crystal & symmetry & case & method & remark & result & lab value \\
\hline
Cs2GdYO4 & P-3m1 & - & r2SCAN meta-GGA & - & calculated band gap 3.25 eV & - \\
MgSbAs & Pna21 & - & RS-DDH & - & calculated band gap 1.15 eV & - \\
LiNdSn & P63mc & - & r2SCAN meta-GGA & - & Li RMS displacement per axis at 298 K 0.153 Å; Nd RMS displacement per axis at 298 K 0.094 Å; Sn RMS displacement per axis at 298 K 0.091 Å & - \\
MnSi(BO3)2 & R-3 & for T = 600 K & r2SCAN+U & - & lattice contribution to the thermal conductivity 7.3 W/mK; κ_lat without phonon-isotope scattering 7.4 W/mK; lattice thermal conductivity at a grain size of 100 nm 6.0 W/mK; thermal diffusivity α (lattice only) 1.9 mm²/s; volumetric heat capacity at constant volume 3.94 MJ/(m³ K); anharmonic phonon line width in % of frequency (heat-capacity-weighted average) 2.2 & - \\
RbK2MoO4 & Fmm2 & - & r2SCAN+U & - & average volume per atom 19.5 Å³ per atom & - \\
ZrNi9Sn2 & P4/mmm & - & r2SCAN meta-GGA & - & real part of the dielectric function at 633 nm -9.4; imaginary relative permittivity (2nk) at 633 nm 23 & - \\
ordered ZrGe0.5Si0.5 & P21/m & - & r2SCAN meta-GGA & - & volume-normalized absorption cross section of a small nanosphere in water (400–700 nm) 14 μm²/μm³; volume-normalized absorption cross section of a small nanosphere in water (700–1350 nm) 5.7 μm²/μm³ & - \\
indium monophosphide (InP) & - & Li_i migration, zinc-blende, singly positive & HSE06 hybrid DFT & - & migration energy for three-dimensional diffusion 0.62 eV & - \\
Er2AlSi2 & Immm & - & r2SCAN meta-GGA & - & principal EFG component Vzz at the Al site -1.70 ×10²¹ V/m²; EFG asymmetry (Al) 0.42; absolute value of eQV_zz/h at the aluminum nucleus 6.02 MHz; highest Al NQR frequency 1.75 MHz; principal EFG component Vzz at the Si site 3.30 ×10²¹ V/m²; EFG asymmetry (Si) 0.81 & - \\
ZrTe2S6 & C2/m & -1% biaxial strain parallel to (001) & HSE06+D3(BJ) & - & lowest zone-centre optic mode frequency (negative when imaginary) -84.83 1/cm & - \\
tetragonal lead(II) titanate & - & - & PET-OMAD-S+D3(BJ) (machine-learned potential) & doubtful: it relaxed to a cell whose proportions differ from the given one's by over 8% & average volume per atom 12.1 Å³ per atom & volume 12.67 Å³/atom (158 K, diffraction) \\
InSbSe & Cm & As on Se's site, site 2a at 0.42 0 0.74, in the growth that favours it most & r2SCAN+rVV10 with HSE06 band edges & - & defect formation energy with EF halfway between the VBM and CBM 0.64 eV & - \\